Task: estimate the DFT-PBEsol result for orthorhombic intermetallic LaPdInGa (space group Cmmm).
Answer: volume per atom 23 Å3/atom

When LiCoPO4 (Pnma) is measured, the volume is 10.16 Å³/atom (298 K, diffraction).
Q: What does r2SCAN+U give for LiCoPO4 (space group Cc)?
A: The volume per atom is 12 Å3/atom.

Task: estimate the rev-vdW-DF2 result for monoclinic PbAl2I2Br6 (space group C2/m).
Answer: volume per atom 36 Å3/atom

Task: estimate the DFT-PBEsol result for hexagonal intermetallic La5Bi3 (space group P6_3/mcm).
Answer: volume per atom 33 Å3/atom

Task: estimate the Tersoff (force field) result for orthorhombic ordered Ge0.25Si0.75 (space group Fmm2) (ε_[100] = +1%, uniaxial).
Answer: volume per atom 22 Å3/atom

Task: estimate the r2SCAN+rVV10 result for monoclinic NbVP2S6 (space group C2).
Answer: volume per atom 20 Å3/atom

Task: estimate the DFT-r2SCAN result for hexagonal indium zirconium sulfide InZrS2 (space group P6_3/mmc).
Answer: volume per atom 24 Å3/atom

Q: What does DFT-r2SCAN give for KLuSe2 (space group R-3m)?
A: The volume per atom is 28 Å3/atom.